Calculated properties

Ca2CoZrO6 in P2_1/c, monoclinic by r2SCAN+U => shear modulus G 90.6 GPa, Young's modulus of elasticity 232 GPa, lateral contraction ratio ν 0.28, density 4.75 g/cc, bulk modulus −V(∂P/∂V) 179 GPa, universal anisotropy index A^U 0.09
La2TiRh4P3 in P-4m2 by r2SCAN meta-GGA => shear modulus G 58.8 GPa, Young's modulus of elasticity 157 GPa, lateral contraction ratio ν 0.33, density 7.99 g/cc, bulk modulus −V(∂P/∂V) 157 GPa, universal anisotropy index A^U 0.50
Sc6C2Sb3 in I4/mmm by r2SCAN meta-GGA => shear modulus G 50.4 GPa, Young's modulus of elasticity 126 GPa, lateral contraction ratio ν 0.25, density 4.75 g/cc, bulk modulus −V(∂P/∂V) 82.7 GPa, universal anisotropy index A^U 0.33
PbY2F8 in C2/m by r2SCAN+rVV10 => shear modulus G 28 GPa, Young's modulus of elasticity 76 GPa
Ag6PdF12 in R-3, rhombohedral by r2SCAN meta-GGA => shear modulus G 11.9 GPa, Young's modulus of elasticity 33.7 GPa, lateral contraction ratio ν 0.41, density 5.85 g/cc, bulk modulus −V(∂P/∂V) 65.1 GPa, universal anisotropy index A^U 0.29
Sr5Sn3F in I4/mcm by r2SCAN meta-GGA => shear modulus G 23.8 GPa, Young's modulus of elasticity 57.9 GPa, lateral contraction ratio ν 0.22, density 4.56 g/cc, bulk modulus −V(∂P/∂V) 34.2 GPa, universal anisotropy index A^U 0.23
Cu3Sn in I4/mmm, tetragonal by r2SCAN meta-GGA => shear modulus G 42.3 GPa, Young's modulus of elasticity 114 GPa, lateral contraction ratio ν 0.35, density 9.17 g/cc, bulk modulus −V(∂P/∂V) 127 GPa, universal anisotropy index A^U 0.81 [observed: Cu3Sn (Cmcm): Young's modulus = 108.3 GPa (polycrystal, static compression test); Cu3Sn (Pmmn): shear modulus = 46.7 GPa (ultrasonic pulse-echo), bulk modulus = 113.8 GPa (ultrasonic pulse-echo); Cu3Sn (orthorhombic Cu3Ti type, Pmmn): density = 8.9 g/cm³; Cu3Sn (phase not stated): Poisson's ratio = 0.3 (296 K)]
AgScSnS3 in Cmcm by r2SCAN meta-GGA => shear modulus G 23.5 GPa, Young's modulus of elasticity 60.2 GPa, lateral contraction ratio ν 0.28, density 4.52 g/cc, bulk modulus −V(∂P/∂V) 38.0 GPa, universal anisotropy index A^U 1.7
diberyllium boride in I4/mcm, tetragonal by r2SCAN meta-GGA => shear modulus G 115 GPa, Young's modulus of elasticity 280 GPa [observed: Be2B (Fm-3m): shear modulus = 123 GPa (ceramic, ultrasonic velocity)]
Pt2AuZn8 in Immm, orthorhombic by r2SCAN meta-GGA => shear modulus G 24.7 GPa, Young's modulus of elasticity 69.3 GPa, lateral contraction ratio ν 0.40, density 11.2 g/cc, bulk modulus −V(∂P/∂V) 113 GPa, universal anisotropy index A^U 4.7
indium monoxide in I4/mmm, tetragonal by r2SCAN+rVV10 => shear modulus G 26 GPa, Young's modulus of elasticity 70 GPa